Crystal & Symmetry & Functional & Cell volume per atom [Å³/atom] & experiment \\
\hline
half-Heusler lithium magnesium nitride & - & DFT (LDA) & 9.9 & - \\
wurtzite BeO & P63mc & PET-OMAD-S (machine-learned potential) & 6.9 & volume 6.90 Å³/atom (diffraction) \\
AuCd-type MoPt & - & DFT (LDA) & 14.6 & - \\
Cs2TlF5 & P4/mmm & DFT (r2SCAN) & 24.4 & - \\
V$_2$GeC MAX phase & - & DFT (r2SCAN) & 11.7 & - \\
HgBr$_2$ (mercury(II) bromide) & Pnma & r²SCAN+rVV10 & 31.3 & HgBr2 (Cmc21): volume 32.73 Å³/atom (diffraction) \\
Cs$_5$At$_4$Cl & P4/mmm & r²SCAN+rVV10 & 46.7 & - \\
FeO (ferrous oxide) & C2/m & r²SCAN+U & 10.7 & FeO (R-3m): volume 10.07 Å³/atom (8 K, diffraction) \\
NaCuNiF$_6$ & P2$_1$ & r²SCAN+U & 11.7 & - \\
LiLuCu$_2$P$_2$ & P$\bar{3}$m1 & DFT (r2SCAN) & 14.6 & - \\
Na$_4$MgCr$_3$O$_{12}$ & Ia$\bar{3}$ & DFT (r2SCAN) & 12.3 & - \\
BeB$_2$S$_4$ & Pna2$_1$ & DFT (r2SCAN) & 14.1 & - \\